Calculated properties

compound & space group & case & theory & remark & result & experiment \\
\hline
LiO(10-12) (P63/mmc)/AgLaOS(001) (P4/nmm) interface & - & - & r2SCAN+rVV10 with HSE06 band edges & - & valence-band offset (LiO minus AgLaOS) -1.29 eV; conduction-band offset (LiO minus AgLaOS) 0.68 eV & - \\
TiZrCoSi2 & F222 & - & DFT (PBEsol) & doubtful: it relaxed to a cell whose proportions differ from the given one's by over 8% & mean atomic volume 15.0 Å3/atom & - \\
Ga4GeSiTe2 & I-42m & - & r2SCAN+rVV10 & - & heat of formation -0.19 eV per atom & - \\
beta-dipotassium carbonate & - & N atom occupying an O lattice site, Wyckoff position 8f (0.17, 0.4, 0.69), at the chemical potential limit most favorable to the defect & r2SCAN with HSE06 band edges & - & defect formation energy at mid-gap 1.76 eV & - \\
AlAs(100) (F-43m)/Al2O3(100) (C2/m) & - & - & r2SCAN+rVV10 & - & work of separation per unit area 0.76 J m⁻²; shortest film–substrate distance 1.88 Å; interface dipole Δ 1.64 eV & - \\
Cu2InAlTe4 & I-4 & - & r2SCAN+rVV10 & - & bulk-to-shear modulus ratio 2.31; longitudinal acoustic velocity 3.91 km s⁻¹; speed of sound (transverse waves) 2.05 km s⁻¹; average sound velocity 2.29 km s⁻¹; TD 224 K; minimum lattice contribution to the thermal conductivity 0.48 W/(m·K) & - \\
In4S3Se3 & Cm & - & HISS & - & calculated width of the largest electronic gap close to EF 2.334 eV; calculated energy of the lowest unoccupied state relative to the highest occupied state 2.334 eV & - \\
HfSn2S5Se & Cm & - & optB88-vdW & - & mean atomic volume 24.1 Å3/atom & - \\
GaAlO3 & C2/m & substitutionally disordered alloy & HSE06 hybrid DFT & - & calculated E_gap with SO coupling 5.16 eV; calculated minimum direct energy gap 5.36 eV; calculated bowing parameter b of the energy gap 0.91 eV & GaAlO3 (alloy, R-3c): band gap = 6.45 eV (film, XPS energy-loss onset) \\
Rh2Ga13 & P-1 & - & r2SCAN meta-GGA & - & rhodium 4d density of states at the Fermi energy per eV per rhodium atom 0.29; gallium 4s density of states at the Fermi energy per eV per gallium atom 0.060; gallium 4p density of states at the Fermi energy per eV per gallium atom 0.15 & - \\
Ta3Br7 & Cmce & - & r2SCAN+rVV10 & - & G-modulus 16.7 GPa; Young modulus 39.8 GPa; Poisson's coefficient ν 0.19; mass density 6.76 g/cm³; K 19.0 GPa; universal anisotropy index A^U 0.88 & - \\
Zr2Co3Ga5 & Ibam & - & r2SCAN meta-GGA & - & Ga 4p PDOS per atom integrated over occupied states 2.3; occupied Ga 4p band center relative to the Fermi level -3.56 eV & - \\
Ra2UHfO6 & Fm-3m & - & r2SCAN+U & - & calculated minimum direct energy gap 1.76 eV; calculated E_gap with SO coupling 1.54 eV & - \\
magnesium tungsten oxide & Pbcn & - & r2SCAN meta-GGA & - & hole effective mass along the b axis 1.9 m_0; c-axis hole effective mass 2.2 m_0; hole effective mass along the a axis 8.8 m_0 & - \\
K2TaH7 & C2/c & - & r2SCAN meta-GGA & - & Ta quadrupolar coupling magnitude 2579 MHz; max. NQR freq. (Ta) 549 MHz & - \\
ScRuCu4 & F-43m & - & r2SCAN meta-GGA & - & heat of formation -0.10 eV per atom & - \\